Calculated properties

When La2Mg3Zn2 (space group C2/m) is calculated with DFT (r2SCAN), the N_5d(EF) of La in states/(eV·La atom) is 1.05, the N_4f(EF) of La in states/(eV·La atom) is 0.11 and the N_3d(EF) of Zn in states/(eV·Zn atom) is 0.009. When Sr3Ga4 (space group Immm) is calculated with DFT (r2SCAN), the bare conduction-electron plasma energy Ep is 2.74 eV, the unscreened plasma energy (minimum over polarisation directions) is 2.02 eV, the lowest volume plasmon energy Ep is 11.08 eV, the plasmonic quality factor −ε1/ε2 at 633 nm is 0.09, the solar absorptivity of the opaque material is 53 % and the visible light transmission (VLT) through a 10 nm film is 35 %. When CaY5Ru4 (space group P4/mmm) is calculated with DFT (r2SCAN), the N_3d(EF) of Ca in states/(eV·Ca atom) is 0.50, the N_4d(EF) of Y in states/(eV·Y atom) is 0.44 and the N_4d(EF) of Ru in states/(eV·Ru atom) is 0.42. We ran r2SCAN+rVV10 on P63/mmc Ti(0001) on I41/a HfGeO4(001) (remark: this method failed a lab check: work of separation) and found that its interfacial work of separation is 4.19 J/m². We ran HSE06+SOC on the Zn0.125Cd0.875Te/Cd0.4375Mg0.5625Se0.125Te0.875 heterojunction grown on Zn0.25Cd0.75Te(001) and found that its conduction-band edge of Cd0.4375Mg0.5625Se0.125Te0.875 above that of Zn0.125Cd0.875Te is 0.329 eV, its valence-band edge of Zn0.125Cd0.875Te above that of Cd0.4375Mg0.5625Se0.125Te0.875 is 0.464 eV, its calculated energy gap of Zn0.125Cd0.875Te is 1.30 eV and its calculated energy gap of Cd0.4375Mg0.5625Se0.125Te0.875 is 2.10 eV. When Hf1 Rh2 Si2 Ti1 (space group Pmn21) is calculated with vdW-DF-cx, the DOS within ~0.4 eV of EF is 0.682 states/eV per atom and the energy of mixing ΔE_mix (reference states: TiRhSi and HfRhSi, both in space group Pnma) is 6.05 meV/atom. We ran r2SCAN+U on alpha-manganese pyrovanadate (space group P-1) and found that its nearest-neighbour V–O distance is 1.65 angstrom and its nearest-neighbour Mn–O distance is 2.01 angstrom. We ran DFT-PBEsol on Cd3 S2 Te2 Zn1 (space group P3m1) and found that its ΔHf is -0.49 eV atom⁻¹. When the Mo(110)–anti-CdI2-type Nb2C(01−12) interface is calculated with r2SCAN+rVV10, the interfacial work of separation is 4.05 J/m², the Wad (capped at 2γ_metal) is 4.05 J/m², the contact angle (CA) is 78.4 deg and the interface distance d_int is 1.93 angstrom. We ran r2SCAN+D3(BJ) on a sheet of Sn3PtS8 (space group P2/m) (1 layer) and found that its conduction band minimum below the vacuum level is 4.83 eV. We ran DFT (r2SCAN) on Al1 Mg1 Pd4 Sc2(100) surface (space group P4/mmm) (outermost layer ScMgPd2, subsurface ScPd2Al) and found that its electron work function is 3.90 eV. We ran AM05 on monoclinic CaSi2O5 and found that its bulk modulus B is 166 GPa. Experimentally, it has a bulk modulus of 178.2 GPa (single crystal, single-crystal X-ray diffraction to 5.9 GPa). We ran DFT (r2SCAN) on Mg6 Sr3 Zn5 (space group Pmmn) and found that its ΔHf is -0.14 eV atom⁻¹. When CrTi4Se8 (space group R-3m) is calculated with r2SCAN+SOC, the magnetocrystalline anisotropy coefficient is -0.21 MJ/m³, the E_MCA is -0.075 meV per magnetic atom and the spin magnetization is 0.23 T. When Al8 Ir2 Si1 (space group C2/m) is calculated with DFT (r2SCAN), the iridium 5d occupation number per atom is 8.2, the occupied Ir 5d band center relative to the Fermi level is -3.67 eV, the aluminum 3p occupation number per atom is 2.1, the occupied Al 3p band center relative to the Fermi level is -4.54 eV, the silicon 3p occupation number per atom is 2.8 and the occupied Si 3p band center relative to the Fermi level is -4.10 eV. We ran DFT (r2SCAN) on Na2SeS4 (space group Pnma) and found that its calculated energy band gap is 1.61 eV. We ran DFT (r2SCAN) on La2MnNi9 (space group Cmmm) and found that its plasma frequency is 3.41 eV, its Fermi velocity vF (rms) is 3.17 ×10⁵ m/s, its ρλ is 15.4 ×10⁻¹⁶ Ω m², its lowest plasma frequency ωp is 3.19 eV, its largest intraband plasma frequency is 3.53 eV and its ρλ product along the best axis is 13.9 ×10⁻¹⁶ Ω m². When Cr4 Mo1(101) surface (space group I4/m) (film thickness 10.6 Å) is calculated with r2SCAN+rVV10 (remark: doubtful: it includes the strain energy of another functional's geometry), the surface energy γ is 3.82 J/m². When Hf4 N4 V1 Zr1 (space group Cm) is calculated with MACE-MPA-0 (machine-learned potential), the mean atomic volume is 13.5 A^3/atom. We ran r2SCAN+rVV10 on Na(CH4ON2)Cl·H2O (space group C2) and found that its switching energy barrier ΔE (upper limit) is 144 meV/atom, its polar well depth ΔE per atom (upper bound) is 144 meV/atom, its upper limit on the intrinsic ferroelectric switching field Esw is 277 MV/cm and its nonpolar reference energy per atom above the polar state is 144 meV/atom. We ran hybrid DFT (HSE06) on a Sc-site vacancy in cubic scandium oxide (space group Ia-3) (remark: the host may rearrange around v_Sc(+1); another spin is within 0.1 eV) and found that its magnetic moment (q = +1) is 0 Bohr magnetons. When a neutral O-site vacancy (next to 2 In and 1 Tl) in In1 K2 O4 Tl1 (space group P2/m) (32-atom cell, chemical potentials of the pure elements) is calculated with DFT-PBEsol, the formation energy E_f is 3.24 eV. We ran DFT (r2SCAN) on Sc2NbPd9 (space group P4/mmm) and found that its scandium electric field gradient (Vzz) is 0.19 ×10²¹ V/m², its asymmetry parameter η of the Sc EFG tensor is 0.00, its absolute value of eQV_zz/h at the scandium nucleus is 1.00 MHz, its highest NQR transition frequency for Sc is 0.215 MHz, its niobium electric field gradient (Vzz) is -1.27 ×10²¹ V/m² and its asymmetry parameter η of the Nb EFG tensor is 0.00. When Nd1 O4 Pa1 (space group Fd-3m) is calculated with DFT (r2SCAN), the shear modulus is 87 GPa and the modulus of elasticity is 229 GPa. When ruthenium-99 Mössbauer spectra of Ir1 Ru1 Sb6 (space group C2/m) is calculated with r2SCAN+rVV10, the Ru Mössbauer isomer shift with respect to ruthenium metal is -0.47 mm/s, the nuclear quadrupole coupling constant of ruthenium is 0.31 mm/s, the ruthenium electric field gradient (Vzz) is 4.00 ×10²¹ V/m² and the asymmetry parameter η of the Ru EFG tensor is 0.14. When antisite Hg on the Cd sublattice in Cd1 Hg1 O2 (space group C2/m) is calculated with r2SCAN with HSE06 band edges (remark: The perfect crystal gains by a distortion that a defect or a carrier set off in another calculation, so it is probably unstable at 0 K, and these numbers are for the undistorted form), the number of singly occupied orbitals in the +1 charge state is 1 and the number of singly occupied orbitals in the 0 charge state is 0.00. When CuPt-ordered InGaAs2 (at 300 kelvin) is calculated with r2SCAN+rVV10, the upper cut-off frequency enclosing 50% of the integrated spectral thermal conductivity κ(ω) is 45 cm⁻¹ and the upper cut-off frequency enclosing 90% of the integrated spectral thermal conductivity κ(ω) is 101 cm⁻¹. When holes in CaAl2Sb2O7 (space group R32) is calculated with r2SCAN+SOC, the maximum S²σ/τ at 300 K is 6.5 ×10¹⁰ W/(m K² s), the maximum S²σ/τ at 600 K is 16 ×10¹⁰ W/(m K² s) and the maximum S²σ/τ at 900 K is 22 ×10¹⁰ W/(m K² s). When a-Se43.5As28Te11.6Sb11Ge6 is calculated with a learned potential, the mass density ρm is 4.672 g/cm³, the number density (ρN) is 32.056 atoms/nm³ and the mean coordination number (MCN) is 2.565. When 1:2 ordered perovskite barium magnesium niobate is calculated with DFT (r2SCAN), the slope of Eg(T) at T = 300 K is -0.47 meV/K, the zero-point motion correction to the bandgap is -469 meV, the ΔEg at 300 K relative to the static-lattice gap is -532 meV, the band gap shift ΔEg at 300 K relative to 0 K is -63 meV and the directionally averaged high-frequency permittivity is 4.50. When LiCaCl3 (space group R3c) is calculated with DFT-PBEsol, the hole effective mass (harmonic mean over directions) is 1.279 m₀. When MnSO3·3H2O (space group P212121) is calculated with hybrid DFT (HSE06), the calculated energy band gap is 6.06 eV.